Computed values

| Crystal | Space group | System | Functional | Result | measured |
|---|---|---|---|---|---|
| Hf<sub>3</sub>Pd<sub>2</sub>Sn<sub>3</sub> | P-62m | - | PBEsol+DMFT | electronic specific heat coefficient C<sub>el</sub>/T 9.096 mJ/(mol K²) | - |
| Y<sub>6</sub>RhTe<sub>2</sub> | P-62m | - | r2SCAN+rVV10 | E above hull 16 meV/atom; cohesive energy 5.03 eV atom⁻¹; density of states at the Fermi level 0.78 per eV per atom; Sommerfeld constant without mass enhancement 16.56 mJ/(mol K²); ρ<sub>calc</sub> 6.17 g cm⁻³; formation energy with SOC -0.924 eV atom⁻¹ | - |
| V<sub>2</sub>WCr | Immm | - | r2SCAN | E above hull 54 meV/atom; cohesive energy 5.19 eV atom⁻¹; density of states at the Fermi level 0.97 per eV per atom; Sommerfeld constant without mass enhancement 9.12 mJ/(mol K²); ρ<sub>calc</sub> 10.49 g cm⁻³; formation energy with SOC 0.012 eV atom⁻¹ | - |
| RuB | Immm | - | r2SCAN | heat capacity at constant volume (50 K) 3.2 J/(mol K); heat capacity at constant volume (100 K) 13.2 J/(mol K); heat capacity at constant volume (200 K) 28.4 J/(mol K); heat capacity at constant volume (298 K) 36.8 J/(mol K); heat capacity at constant volume (600 K) 45.8 J/(mol K); heat capacity at constant volume (1000 K) 48.4 J/(mol K) | - |
| RhIrZn<sub>6</sub> | Pmm2 | - | r2SCAN | E above hull 17 meV/atom; cohesive energy 2.99 eV atom⁻¹; density of states at the Fermi level 0.35 per eV per atom; Sommerfeld constant without mass enhancement 6.64 mJ/(mol K²); ρ<sub>calc</sub> 10.51 g cm⁻³; formation energy with SOC -0.308 eV atom⁻¹ | - |
| Ca<sub>2</sub>MnPt<sub>3</sub>Ge<sub>4</sub> | P-4m2 | - | r2SCAN | E above hull 20 meV/atom; cohesive energy 4.76 eV atom⁻¹; density of states at the Fermi level 0.42 per eV per atom; Sommerfeld constant without mass enhancement 9.8 mJ/(mol K²); ρ<sub>calc</sub> 8.93 g cm⁻³; formation energy with SOC -0.750 eV atom⁻¹ | - |
| NbRh<sub>8</sub> | I4/mmm | - | r2SCAN | E above hull 20 meV/atom; cohesive energy 5.79 eV atom⁻¹; density of states at the Fermi level 0.96 per eV per atom; Sommerfeld constant without mass enhancement 20.25 mJ/(mol K²); ρ<sub>calc</sub> 11.99 g cm⁻³ | - |
| V<sub>2</sub>PdC | R-3m | - | r2SCAN | E above hull 28 meV/atom; cohesive energy 5.74 eV atom⁻¹; density of states at the Fermi level 0.68 per eV per atom; Sommerfeld constant without mass enhancement 6.44 mJ/(mol K²); ρ<sub>calc</sub> 7.78 g cm⁻³ | - |
| BaSrAgSb | F-43m | - | r2SCAN+rVV10 | vibrational entropy S<sub>vib</sub> at T = 50 K 47.2 J/(mol K); vibrational entropy S<sub>vib</sub> at T = 100 K 102.4 J/(mol K); vibrational entropy S<sub>vib</sub> at T = 200 K 167.2 J/(mol K); vibrational entropy S<sub>vib</sub> at T = 298 K 206.4 J/(mol K); vibrational entropy S<sub>vib</sub> at T = 600 K 275.6 J/(mol K); vibrational entropy S<sub>vib</sub> at T = 1000 K 326.4 J/(mol K) | - |
| HfFeAl | Cmcm | double counting: fixed, bands: pbesol, kelvin: 600 | PBEsol+DMFT at 600 K with a fixed double counting | smaller of the magnetic-ion shares of the valence and conduction band edge states in DMFT, taken as 0 when no gap exists or a wide band sets it 0.00 %; electronic heat capacity coefficient by DMFT 16.8 mJ/(mol K²) | - |
| HfCl<sub>4</sub> | P2/c | - | r2SCAN+rVV10 | heat capacity at constant volume (50 K) 45.0 J/(mol K); heat capacity at constant volume (100 K) 78.0 J/(mol K); heat capacity at constant volume (200 K) 106.5 J/(mol K); heat capacity at constant volume (298 K) 115.5 J/(mol K); heat capacity at constant volume (600 K) 122.0 J/(mol K); heat capacity at constant volume (1000 K) 124.0 J/(mol K) | heat capacity 120 J/(mol K) (298.15 K, evaluated compilation) |
| fluorite-type ScH<sub>2</sub> | Fm-3m | - | r2SCAN | E above hull 0.0 meV/atom; cohesive energy 3.65 eV atom⁻¹; density of states at the Fermi level 0.22 per eV per atom; Sommerfeld constant without mass enhancement 1.59 mJ/(mol K²); ρ<sub>calc</sub> 2.89 g cm⁻³ | density 2.851 g/cm³ (X-ray) |